DFT results

We ran HSE06 on CaLa2HfAs4 [P2/m] and found that its calculated Eg is 0.00 eV.
When cubic Ag1 Co2 S4 [Fd-3m, no. 227] (at 7.5 GPa) is calculated with vdW-DF-C09, the calculated Eg is 0.00 eV.
When rhombohedral Co1 Pd1 [R-3m, no. 166] (at 9 GPa) is calculated with PBEsol+SOC, the calculated Eg is 0.00 eV. As measured, Pd0.5Co0.5 (alloy) at ambient pressure has a band gap of 0 eV (metallic, no gap).
We ran mBJ on MgZnSe2 [P-4m2] and found that its calculated Eg is 3.25 eV.
When orthorhombic Ir1 Rh1 [Pmmn, no. 59] is calculated with PBEsol+DMFT, the calculated Eg is 0.00 eV.
We ran MS-B86bl on tetragonal ordered Hg₀.₅Zn₀.₅S [I-42d, no. 122] and found that its calculated Eg is 0.87 eV.
When PuFePH [P4/nmm] is calculated with HSE06, the calculated Eg is 0.00 eV.
We ran r2SCAN on YV5Co3 [I4/mmm] and found that its calculated Eg is 0.00 eV.
We ran HSE06 on tetragonal In2 S2 Se1 [I4₁md, no. 109] and found that its calculated Eg is 2.71 eV.
We ran PBEsol on cubic ordered Ge₀.₈₇₅Si₀.₁₂₅ [P-43m, no. 215] and found that its calculated Eg is 0.17 eV.
When thortveitite-type lutetium pyrosilicate is calculated with HSE06, the calculated Eg is 6.52 eV. As measured, it has an optical gap of 7.15 eV (10 K, exciton peak in synchrotron VUV luminescence excitation).
When tetragonal Br1 Cl2 K1 Mn1 [P4/mmm, no. 123] is calculated with HSE06, the calculated Eg is 5.03 eV.
We ran r2SCAN on orthorhombic Ga1 Mg5 Sn6 [Cmmm, no. 65] and found that its calculated Eg is 0.00 eV.
We ran HSE06 on trigonal Ca1 F9 K3 Ni2 [P-3m1, no. 164] and found that its calculated Eg is 6.55 eV.
When tetragonal In2 Ti1 Zn1 [P4/mmm, no. 123] (on the lattice of ScZnIn2) is calculated with PBEsol+DMFT, the calculated Eg is 0.00 eV.
We ran r2SCANh on rutile-type silicon dioxide and found that its calculated Eg is 7.33 eV. When SiO2 (P42/mnm) is measured, the optical gap is 8.75 eV (single crystal, 290 K, optical absorption threshold).
We ran r2SCAN+D3(BJ) on orthorhombic arsenic(III) fluoride [Pna2₁, no. 33] (at 3 GPa) and found that its calculated Eg is 5.59 eV.
When monoclinic Ag2 S3 Si1 [P2₁/c, no. 14] is calculated with HSE06, the calculated Eg is 2.52 eV.
When monoclinic Cr₃Te₄ is calculated with r2SCAN+rVV10, the calculated Eg is 0.00 eV.
We ran HSE06 on monoclinic Cl3 Gd1 Pr1 [C2/m, no. 12] (remark: 4f levels left out) and found that its calculated Eg is 1.24 eV.
When α-molybdenum monoboride (at 2 GPa) is calculated with HSE06, the calculated Eg is 0.00 eV. In the lab, MoB (α, I41/amd) at ambient pressure shows a band gap of 0 eV (metallic, no gap).
We ran r2SCAN on cubic Bi1 Hf1 [P2₁3, no. 198] and found that its calculated Eg is 0.00 eV.
When monoclinic calcium peroxide [C2/c, no. 15] is calculated with DD-r2SCANH, the calculated Eg is 7.15 eV.
We ran r2SCAN on tetragonal Fe1 P1 Pd5 [P4/mmm, no. 123] and found that its calculated Eg is 0.00 eV.